Calculated properties

1. hexagonal Nb2AlC (10-10) deposited on body-centered cubic W (110), lattice match 2: r²SCAN+rVV10 work of interfacial separation 3.71 J m-2, shortest nearest-neighbour distance across the interface 2.21 angstrom, contact potential difference Φ(Nb2AlC) − Φ(W) -0.776 eV
2. FeN2 in Pnnm, Ni substituting for Fe, 1 in 8: vdW-DF2 density of electronic states g(E) within roughly 0.4 eV on either side of the Fermi level 0.911 states/eV per atom
3. CsAuSb2 in C2/m: r²SCAN+rVV10 formation enthalpy -0.37 eV/atom
4. GaAl2N3 in Cc, holes: r²SCAN with spin–orbit coupling Seebeck coefficient (1e+18 cm⁻³ doping, 900 K) 829 μV/K, Seebeck coefficient (1e+19 cm⁻³ doping, 900 K) 630 μV/K, Seebeck coefficient (1e+20 cm⁻³ doping, 900 K) 432 μV/K, Seebeck coefficient (1e+21 cm⁻³ doping, 900 K) 236 μV/K
5. Y6Fe2Ga in Immm: DFT-r2SCAN elastic modulus c11 89.0 GPa, elastic modulus c12 35.1 GPa, elastic modulus c13 45.6 GPa, elastic modulus c22 91.4 GPa, elastic modulus c23 33.3 GPa, elastic modulus c33 80.9 GPa
6. Np2Mo3Si4 in P2_1/c: DFT-r2SCAN ρλ figure of merit along the worst transport axis 35.2 ×10⁻¹⁶ Ω m², degree of transport spin polarisation 3 %
7. Sc2Rh5BeB2 in P4/mbm: DFT-r2SCAN formation enthalpy -0.88 eV/atom
8. Co2O(PO4) in C2/c: r²SCAN+U and HSE06 max. polar LO freq. 1138 cm^-1
9. Ag2CdGeTe2Se2 in Fmm2, electrons in the conduction band: r²SCAN with spin–orbit coupling (remark: The undoped crystal's own electrons and holes change the coefficient by 10 μV/K or more up to 10¹⁸ per cm³ at 300 K, up to 10¹⁹ at 600 K and up to 10¹⁹ at 900 K, and the second set's often at heavier doping and lower temperature too. Those values hang on the gap, and on giving electrons and holes the same relaxation time. r2SCAN usually makes a gap too narrow. HSE06 gives these bands a gap of 0.41 eV) (PF/τ)_max (600 K, abs(S) ≥ 100 μV/K) 6.9 ×10¹⁰ W/(m K² s), (PF/τ)_max (900 K, abs(S) ≥ 100 μV/K) 19 ×10¹⁰ W/(m K² s)
10. N2H7I in Pbcn: r²SCAN+rVV10 theoretical VBM–CBM gap 4.24 eV
11. C22H32S4 in P-1: r²SCAN+D3(BJ) a 6.152 angstrom, cell parameter along the b axis 6.278 angstrom, c 14.11 angstrom, ρ 1.383 g/cc, mean nearest-neighbor separation 1.178 angstrom [observed: a = 6.387, b = 14.408, c = 6.32 Å (single crystal, 293.2 K, single-crystal X-ray diffraction, on the paper's own axes)]
12. InAl5N4P2 in R3: DFT-HSE06 theoretical lowest direct bandgap 2.808 eV, hole effective mass (harmonic mean over directions) 0.726 mₑ